Dysprosium's atomic electron affinity is 0.015 eV.

What is the atomic electron affinity of ytterbium? It is zero or negative, since the atom doesn't bind an extra electron.